Calculated properties

At the LDA level, Ta₄WV (P4/mmm, #123) shows a calculated band-gap energy of 0.0 eV. At the r2SCAN level, Ta₁₀Ge₇ (P3̄1m, #162) shows a number of electrons in occupied 5d states per Ta atom of 4.1, a DOS-weighted average of E − EF over occupied Ta 5d states of -2.96 eV, a number of electrons in occupied 4s states per Ge atom of 1.3, a DOS-weighted average of E − EF over occupied Ge 4s states of -10.16 eV, a number of electrons in occupied 4p states per Ge atom of 2.9 and a DOS-weighted average of E − EF over occupied Ge 4p states of -4.32 eV. According to r²SCAN+rVV10, Ni(IO₃)₂·4H₂O (P2₁/c, #14) has a shear modulus of 16.6 GPa, a modulus of elasticity of 41.4 GPa, a Poisson ratio of 0.25, a mass density of 3.73 g/cm³, a B of 25.6 GPa and a universal anisotropy of 1.1. According to r2SCAN, Sr₂Fe(CN)₂ (Ibam, #72) has a Vzz(C) of -3.18 ×10²¹ V/m², an asymmetry parameter of the electric field gradient at C of 0.86, a Vzz(N) of -1.77 ×10²¹ V/m², an asymmetry parameter of the electric field gradient at N of 0.75, a N NQCC (absolute value) of 0.875 MHz and a highest nuclear quadrupole resonance frequency of nitrogen of 0.820 MHz. At the r²SCAN with HSE06 band edges level, a lead/Ga₂AsSb (110) Schottky contact (remark: this method failed a lab check: a barrier's change between two contacts on one III–V crystal; this method failed a lab check: a barrier's change between two nitrides or other such compounds on Si or Ge) shows an electron injection barrier of 0.34 eV and a hole injection barrier of 0.07 eV. According to r²SCAN+SOC, a Ba₂TaS₂Se₂(001) slab (I4/mmm, #139) (16.1 Å thick layer) has a workfunction of 3.2 eV. According to PBEsol, FeCo₂PdN (P4/mmm, #123) has a lowest zone-centre optic mode frequency (negative when imaginary) of 112.7 cm^-1. According to HSE06, Cu₂GaAlTe₄ (I4̄, #82) has a calculated direct gap Eg^dir of 1.68 eV, a mass density of 5.51 g/cm³ and a formation energy ΔEcp relative to the most competing phases of 0 meV atom⁻¹. Experiment gives Cu2GaAlTe4 (alloy, I-42d) a band gap of 1.45 eV (nanostructure).